Task: estimate the DFT-r2SCAN result for the Mo-Ru-Al compound MoRu3Al2 (P4/mmm).
Answer: lowest ω_opt(Γ) (< 0 if imaginary) 121.3 cm-1

Task: estimate the DFT-r2SCAN result for Zr2CBi (R-3m).
Answer: N(EF) with SOC 0.48 per eV per atom

Task: estimate the r2SCAN and HSE06 result for the gadolinium zirconium oxide Gd4Zr3O12 (P1) (remark: signs depend on the cell's orientation).
Answer: piezoelectric strain coefficient d31 2.4 pC/N, piezoelectric strain coefficient d32 -1.3 pC/N, piezoelectric strain coefficient d33 -3.4 pC/N, piezoelectric strain coefficient d34 4.3 pC/N, piezoelectric strain coefficient d35 0.3 pC/N and piezoelectric strain coefficient d36 -0.4 pC/N

Task: estimate the DFT-r2SCAN result for Zr3GeO8 (I-42m) (+2.25% shear strain between [001] and [110]) (remark: without LO-TO splitting).
Answer: ω_max(Γ) 765 cm-1

Q: What does DFT-r2SCAN give for the Ti-Cr-Ag compound TiCrAg (P4/nmm)?
A: The formation energy is 0.01 eV/atom.

Q: What does r2SCAN+SOC give for Fe2Ni (Pnma)?
A: The net spin magnetization is 2.15 T.

Task: estimate the r2SCAN+U result for the sodium silver plutonium iodide NaAgPuI6 (P312).
Answer: magnetic moment 0.00 μB per atom

Task: estimate the DD-r2SCANH result for SnSiO4 (Cmmm) (-4.5% biaxial strain in the (001) plane, other dimensions held).
Answer: calculated direct gap Eg,dir 6.936 eV

Task: estimate the DFT-r2SCAN result for CmCuZnP2 (P3m1).
Answer: occupied Zn 3d band center relative to the Fermi level -8.25 eV, electron occupation of the 3p subshell per phosphorus atom 4.2 and occupied P 3p band center relative to the Fermi level -3.89 eV

Q: What does r2SCAN+rVV10 give for BaEuZnS3 (Cmcm)?
A: The mean atoms-in-molecules (AIM) basin volume for Ba is 27.0 Å³, the mean atoms-in-molecules (AIM) basin volume for Eu is 18.9 Å³, the mean atoms-in-molecules (AIM) basin volume for Zn is 13.2 Å³ and the mean atoms-in-molecules (AIM) basin volume for S is 30.7 Å³.

Q: What does PBEsol+D3(BJ)-ATM give for the Mg-Hf-Ir-In compound MgHfIrIn (F-43m)?
A: The atomic volume is 17.0 A^3/atom.

Task: estimate the AM05 result for the Zr-Ru-Al compound ZrRuAl (P-62m) (remark: doubtful: it includes the strain energy of another functional's geometry).
Answer: formation energy -0.59 eV/atom

Task: estimate the DFT-PBEsol result for the uranium iridium silicide UIr2Si2 (P4/nmm) (remark: not the ground state).
Answer: unit-cell parameter a 4.057 angstrom, c 9.815 angstrom, density 13.95 g/cm^3 and average nearest-neighbour interatomic distance 2.511 angstrom
When it is measured, a = 4.087, c = 9.829 Å (CaBe2Ge2 type).

Task: estimate the DFT-r2SCAN result for YCa2SbO6 (Pc) (remark: without LO-TO splitting).
Answer: ω_max(Γ) 692 cm-1

Task: estimate the DFT-r2SCAN result for BaY4Au5 (P4/mmm).
Answer: density of electronic states at εF 0.61 per eV per atom

Q: What does DFT-HSE06 give for the Nb-Fe-Co compound Nb2Fe3Co (R-3m) (remark: doubtful)?
A: The lowest ω_opt(Γ) (< 0 if imaginary) is 156.6 cm-1.

Task: estimate the DFT-r2SCAN result for ZnCaOS (P63mc) (at 300 K).
Answer: median mean free path (MFP) of heat-conducting phonons 24 nm, median vg of heat-carrying phonons 3.0 km/s and thermal-conductivity-weighted median phonon lifetime 8.3 ps

Task: estimate the DFT-r2SCAN result for largely disordered CdHf on top of HfO2, interfacial oxygen 2 nm⁻² (remark: a learned potential made the glass).
Answer: vacuum work function of the separated metal slab 4.083 eV and unrelaxed W_sep 3.464 J/m²

Q: What does DFT-r2SCAN give for the Rh 3d core level of HfRhBi (F-43m) (reference: rhodium, in space group 225)?
A: The binding energy below the valence band edge is 307.34 eV, the shift in binding energy is 0.14 eV, the initial-state CLS is -0.58 eV and the screening contribution to ΔEB is 0.72 eV.

Q: What does r2SCAN+rVV10 give for the lithium palladium protactinium telluride LiPdPaTe3 (P21/m)?
A: The me* is 10.00 m_e.

Task: estimate the BEEF-vdW result for NaCuSe (P63/mmc).
Answer: lowest ω_opt(Γ) (< 0 if imaginary) 55.13 cm-1

Q: What does HSE06+SOC give for electrons in Mg2CdZnSe4 (I-42m)?
A: The S (600 K, doping 1e+18 cm⁻³) is -359 μV/K, the S (600 K, doping 1e+19 cm⁻³) is -174 μV/K and the S (600 K, doping 1e+20 cm⁻³) is -53 μV/K.

Q: What does DFT-HSE06 give for the gallium selenide GaSe2 (P1)?
A: The calculated band gap is 1.60 eV.

Task: estimate the a hydrogen-like model (on r2SCAN+rVV10's band mass) result for the Ag self-interstitial in silver zinc indium selenide AgZnInSe3 (Cm) (remark: a hydrogen-like estimate).
Answer: donor energy level below the bottom of the conduction band 0.01 eV and trap depth of the deepest defect level, relative to the nearest band edge 0.01 eV

Task: estimate the DFT-r2SCAN result for Au2Ag6Se3S (C2).
Answer: hole effective mass perpendicular to the ab plane 0.81 m_e, hole effective mass along [010] 0.95 m_e and effective hole mass parallel to a 1.1 m_e

Q: What does r2SCAN+rVV10 give for Ca3BiTe (Cmce)?
A: The Ca RMS displacement per axis at 0 K is 0.056 angstrom, the Bi RMS displacement per axis at 0 K is 0.037 angstrom and the Te RMS displacement per axis at 0 K is 0.041 angstrom.

Q: What does DFT-r2SCAN give for the Sr-Ru-Ga compound Sr2Ru2Ga3 (C2/m) (remark: metallic, and in good metals electrons carry most of the heat)?
A: The K/μ is 2.15, the P-wave velocity VP is 4.28 km/s, the transverse sound velocity is 2.29 km/s, the Debye velocity is 2.56 km/s, the T_Debye is 274 K and the glass limit of κ_lat is 0.64 W/mK.

Task: estimate the DFT-r2SCAN result for the bismuth scandium oxide BiScO3 (R3c).
Answer: atomic volume 13.8 A^3/atom
When BiScO3 (C2) is measured, the volume is 13.73 Å³/atom (diffraction).

Task: estimate the r2SCAN+rVV10 result for Ba2GeTe2S2 (101) (P21/m).
Answer: specific surface energy 0.42 J/m²

Task: estimate the HSE06+SOC result for n-type conduction in lithium uranium molybdenum oxide Li2UMo2O10 (P-1) (remark: The electrons are so heavy that they may hop rather than move in bands, which the calculation assumes).
Answer: (PF/τ)_max (300 K) 6.0 ×10¹⁰ W/(m K² s), (PF/τ)_max (600 K) 4.2 ×10¹⁰ W/(m K² s) and (PF/τ)_max (900 K) 3.1 ×10¹⁰ W/(m K² s)

Task: estimate the r2SCAN+SOC result for the Y-V-Ga compound YV2Ga2 (I4/mmm).
Answer: N(E) within ~0.2 eV of EF 0.902 states/eV per atom

Q: What does DFT-PBEsol give for the (11-20) surface of thallium chromium osmium oxide TlCrOsO6 (P312) (7.6 Å film)?
A: The specific surface energy is -0.05 J/m².